## ScAuGd2O6 (P-1)
DFT (r2SCAN) results
computed minimum direct energy gap: 2.34 eV

## Rb2Te (P-1)
hybrid DFT (HSE06) results
computed minimum direct energy gap: 1.82 eV

## TaInSr2O6 (I4/m)
r2SCANh results
computed minimum direct energy gap: 5.81 eV
calculated density: 7.06 g/cc
energy above the lowest-energy combination of other phases: 7 meV per atom
measured: TaInSr2O6 (P21/c): band gap 3.84 eV (powder, diffuse reflectance)

## AlCa3P3 (Cmce)
hybrid DFT (HSE06) results
computed minimum direct energy gap: 1.88 eV

## Sb2O3 (Iba2)
hybrid DFT (HSE06) results
computed minimum direct energy gap: 3.22 eV
measured: Sb2O3 (orthorhombic, Pccn): optical gap 3.3 eV

## Th(SO4)(SeO3) (Pmn21)
hybrid DFT (HSE06) results
computed minimum direct energy gap: 6.43 eV

## GaMgRbF6 (F-43m)
hybrid DFT (HSE06) results
computed minimum direct energy gap: 8.39 eV

## NaN3 (P-6m2)
hybrid DFT (HSE06) results
computed minimum direct energy gap: 4.92 eV

## Ruddlesden-Popper Al2La2SrO7
PBE0 results
computed minimum direct energy gap: 5.48 eV
calculated density: 6.13 g/cc
energy above the lowest-energy combination of other phases: 4 meV per atom

## AuBaTeF (P4_2/ncm)
r2SCAN+rVV10 results
computed minimum direct energy gap: 1.90 eV

## VCs3F6 (I4/m)
hybrid DFT (HSE06) results
computed minimum direct energy gap: 3.57 eV

## RbB5C (Pm)
DFT (r2SCAN) results
computed minimum direct energy gap: 1.27 eV

## Li4H7N3 (Pmm2)
hybrid DFT (HSE06) results
computed minimum direct energy gap: 5.06 eV
calculated density: 0.98 g/cc
energy above the lowest-energy combination of other phases: 41 meV per atom

## NbCr2N3 (P-6m2)
hybrid DFT (HSE06) results
computed minimum direct energy gap: 0.39 eV

## perovskite KVF3 (Pm-3m)
DFT (r2SCAN) results
computed minimum direct energy gap: 2.45 eV

## TiCa2GeO6 (P2_1/c)
hybrid DFT (HSE06) results
computed minimum direct energy gap: 4.58 eV